Ca3Ag (space group Cmcm) / DFT (r2SCAN) / formation energy -0.17 eV per atom
Ca3 Cu2 Mn2 P4 (space group #164) / DFT (r2SCAN) / elastic constant (C11) 162 GPa / elastic constant (C12) 44.0 GPa / elastic constant (C13) 35.4 GPa / elastic constant (C33) 120 GPa / elastic constant (C44) 48.9 GPa / elastic constant (C14) 2.7 GPa
TeSe2 (space group R-3m), interstitial Li, in the growth that favours it most / r2SCAN+rVV10 with HSE06 band edges / formation energy with Fermi level at valence band top (charge +1) -0.06 eV / formation energy with Fermi level at valence band top (charge 0) 0.35 eV
Cl2 Hg1 Pt1 Te2 (space group #152) / r2SCAN+rVV10 / shear modulus 15 GPa / Young's modulus 37 GPa
La2ZnPtO6 (space group P21/c) / hybrid DFT (HSE06) / theoretical band gap 3.35 eV
Br4 K1 Rb1 Sn1 (space group #107) / r2SCAN+rVV10 shifted to the HSE06 gap / theoretical onset above band gap 0.00 eV / direct absorption at 589 nm 11 per μm / efficiency of an ideal solar cell 0.5 μm thick by direct absorption 32.2 %
LiCo6Ge6 (space group P6/mmm) / DFT (r2SCAN) / volume 12.6 Å³ per atom; vs experiment: volume 13.12 Å³/atom (diffraction)
Li3BS3 (space group Pnma), interstitial Li, in the growth that favours it most / r2SCAN with HSE06 band edges (remark: further charges may be stable) / formation energy with Fermi level in mid gap 0.97 eV
C2 Ga1 Hf4 Zn1 (space group #187) / SevenNet-0 (machine-learned potential) / shear modulus (Hill average) 48.76 GPa / Young's modulus (Hill average) 128.7 GPa / elastic constant C11 199.8 GPa / elastic constant C12 77.89 GPa / elastic constant C13 92.13 GPa / elastic constant C33 152.3 GPa
potassium hexachloromanganate(IV) (K$_{2}$MnCl$_{6}$) (space group #225) / r2SCAN+U / mean Bader basin volume (K) 21.4 Å³ / mean Bader basin volume (Mn) 8.3 Å³ / mean Bader basin volume (Cl) 29.6 Å³
Au1 Ge4 La2 Pd3 (space group #115) / DFT (r2SCAN) / interband ε2 (3 eV) 8.0 / interband ε2 (5 eV) 7.5
C$_{20}$H$_{20}$CdN$_{2}$O$_{8}$ (space group #2) / r2SCAN+rVV10 / mean Bader charge (N) -1.33 e / mean Bader charge (H) 0.19 e / mean Bader charge (Cd) 1.37 e / mean Bader charge (C) 0.37 e / mean Bader charge (O) -1.24 e